Calculated properties

Na2AcNpO6 (P2_1/c), 237Np Mössbauer spectrum
functional: r²SCAN
isomer shift against NpAl2 (Np): -83 mm/s
quadrupole coupling (Np): 23.81 mm/s
field gradient Vzz (Np): 12.2 ×10²¹ V/m²
field gradient's asymmetry (Np): 0.63

TbSF (P4/nmm), S-on-F antisite
functional: r2SCAN with HSE06 band edges
unpaired electrons (charge +1): 0.00
unpaired electrons (charge 0): 1
unpaired electrons (charge -1): 0.00

Cu2ZrTeS2 (C2/m)
functional: r²SCAN
energy above hull: 79 meV/atom
cohesive energy: 4.47 eV/atom
density: 5.36 g/cm³
formation energy with spin-orbit coupling: -0.856 eV/atom

Ca3(SeO4)(TeO3)2 (P2_1)
functional: r²SCAN
elastic constant (C44): 30.8 GPa
elastic constant (C55): 23.5 GPa
elastic constant (C66): 5.4 GPa
elastic constant (C15): -8.6 GPa
elastic constant (C25): -4.6 GPa
elastic constant (C35): -2.8 GPa

Na3NbO4 (P2/c)
functional: r²SCAN
mean electron mass: 4.70 m_e

amorphous silicon strontium scandium titanium oxynitride (Si0.51Sr0.23Sc0.2Ti0.06O1.342N0.219)
functional: HSE
remark: a learned potential made the glass
calculated gap with tail states: 4.399 eV

C10H18O4S2 (P21/c)
functional: r2SCAN+rVV10
electrons per atom (filled shells, C 2p): 3.2
band centre from the valence band top (filled shells, C 2p): -2.99 eV
electrons per atom (filled shells, H 1s): 0.8
band centre from the valence band top (filled shells, H 1s): -4.20 eV
electrons per atom (filled shells, O 2p): 4.8
band centre from the valence band top (filled shells, O 2p): -2.14 eV

CrAs (Pnma)
functional: optB88-vdW
lattice constant a: 5.610 Å
lattice constant b: 3.649 Å
lattice constant c: 6.186 Å
experiment: a = 5.741, b = 3.486, c = 6.222 Å (diffraction, on the paper's own axes)

Ru4NiAl5 (C2/m), [010] axis strained uniaxially by -3%
functional: r²SCAN
lattice constant a: 12.69 Å
lattice constant b: 4.062 Å
lattice constant c: 5.161 Å
density: 7.763 g/cm³
mean distance to the nearest neighbour: 2.514 Å
shortest distance from Al to its first shell of neighbours: 2.493 Å

Ba4VN4 (P-1)
functional: HSE06 with spin–orbit coupling
undoped conductivity over relaxation time (300 K): 0.0032 ×10¹⁸ per Ω m s
undoped conductivity over relaxation time (600 K): 0.27 ×10¹⁸ per Ω m s
undoped conductivity over relaxation time (900 K): 1.4 ×10¹⁸ per Ω m s

IrCo4Pt (P-3m1)
functional: GGA-PBEsol
volume: 12.1 Å³/atom

As3GaN4 (P-4m2)
functional: LAK
remark: doubtful
density of states within about 0.2 eV of the Fermi level: 0.274 states/eV per atom

C8H8BF2LiN2O4 (P2_1/m), holes
functional: HSE06 with spin–orbit coupling
remark: The holes are so heavy that they may hop rather than move in bands, which the calculation assumes
Seebeck coefficient at 300 K (doping 1e+18 per cm³): 754 μV/K
Seebeck coefficient at 300 K (doping 1e+19 per cm³): 556 μV/K
Seebeck coefficient at 300 K (doping 1e+20 per cm³): 357 μV/K
Seebeck coefficient at 300 K (doping 1e+21 per cm³): 156 μV/K

C24H21F2NO3 (P1)
functional: r2SCAN+rVV10
energy above hull: 212 meV/atom
cohesive energy: 5.11 eV/atom
density: 1.47 g/cm³

rock-salt CaO
functional: r²SCAN
energy above hull: 0.0 meV/atom
cohesive energy: 5.68 eV/atom
density: 3.38 g/cm³
experiment: cohesive energy 1062.5 kJ/mol (298.15 K, enthalpy of atomisation at 298 K), density 3.32 g/cm³ (lime, cubic)

Mg7FeSi4O16 (P-1)
functional: r2SCAN+U
other spins edge below the valence band top: 0.84 eV
other spins edge above the conduction band bottom: 0.25 eV

WCo7 (Fm-3m), +2% (001) biaxial strain
functional: PBEsol+DMFT
largest lasting moment of a d shell in the paramagnet: 0.909 μB
largest instantaneous moment of a d shell: 1.677 μB
mass enhancement of the quasiparticles: 1.880

Sn2MoWO8 (Pmm2), (2,2) superlattice
functional: GGA-PBEsol
density of states within about 0.4 eV of the Fermi level: 0.516 states/eV per atom

CoAg6Cu5 (Immm), cell parameters taken from CoPt6Cu5
functional: GGA-PBEsol
density of states within about 0.4 eV of the Fermi level: 0.504 states/eV per atom
spin polarisation near the Fermi level: -44.94 %
largest spin moment on one atom: 1.480 μB

Ni5Pt6 (P1)
functional: r²SCAN
plasma frequency: 3.95 eV
rms Fermi velocity: 3.23 ×10⁵ m/s
resistivity times mean free path: 13.2 ×10⁻¹⁶ Ω m²
lowest plasma frequency: 3.49 eV
highest plasma frequency: 4.31 eV
resistivity times mean free path along best axis: 12.1 ×10⁻¹⁶ Ω m²

CaCo3B2 (P6/mmm)
functional: r²SCAN
interband ε2 (3 eV): 11
interband ε2 (5 eV): 6.9

Y2Zn2Ga (Cmmm)
functional: r²SCAN
resistivity times mean free path along worst axis: 19.1 ×10⁻¹⁶ Ω m²

BaAg2P2 (I4/mmm)
functional: r²SCAN
mean Bader basin volume (Ba): 24.5 Å³
mean Bader basin volume (Ag): 19.5 Å³
mean Bader basin volume (P): 21.7 Å³

Ti5Co (Cmmm)
functional: LDA
energy of formation: -0.15 eV/atom

Sc2TeO6 (P42/mnm), Mn on Sc's site, in the growth that favours it most
functional: r2SCAN with HSE06 band edges
formation energy with Fermi level at valence band top (charge 0): 0.49 eV
formation energy with Fermi level at valence band top (charge -1): 3.00 eV
formation energy with Fermi level at valence band top (charge -2): 7.20 eV
formation energy with Fermi level at valence band top (charge -3): 11.04 eV
formation energy with Fermi level at valence band top (charge -4): 14.33 eV

CaZn3O4 (R3m)
functional: r²SCAN
calculated smallest direct gap: 1.480 eV

NaGeN (P6_3mc)
functional: r²SCAN
shear modulus: 39 GPa
Young's modulus: 101 GPa

Pt4Si (P2_1/m)
functional: r²SCAN
net moment: 0.00 μB/atom

La3Ce2PuN6 (C2/m)
functional: r²SCAN
plasma frequency: 2.64 eV
rms Fermi velocity: 2.92 ×10⁵ m/s
resistivity times mean free path: 27.0 ×10⁻¹⁶ Ω m²
lowest plasma frequency: 2.34 eV
highest plasma frequency: 2.81 eV
resistivity times mean free path along best axis: 22.2 ×10⁻¹⁶ Ω m²

anti-K2NiF4-type Ca4Sb2O
functional: diffusion Monte Carlo on cohesion (with LDA's fixed nodes, against r2SCAN+rVV10)
correction by diffusion Monte Carlo to the cohesive energy: -0.35 eV per atom

Ba2Se3 (Cmc2_1), T = 300 K
functional: r2SCAN+rVV10
lattice thermal conductivity (a): 0.70 W/(m K)
lattice thermal conductivity (b): 0.58 W/(m K)
lattice thermal conductivity (c): 0.77 W/(m K)

Zn4(P2S6)3 (C2/m)
functional: r2SCAN with spin–orbit coupling
undoped conductivity over relaxation time (best conducting, 900 K): 5.8e-05 ×10¹⁸ per Ω m s
undoped conductivity over relaxation time (second, 900 K): 2.4e-05 ×10¹⁸ per Ω m s
undoped conductivity over relaxation time (third, 900 K): 7.7e-06 ×10¹⁸ per Ω m s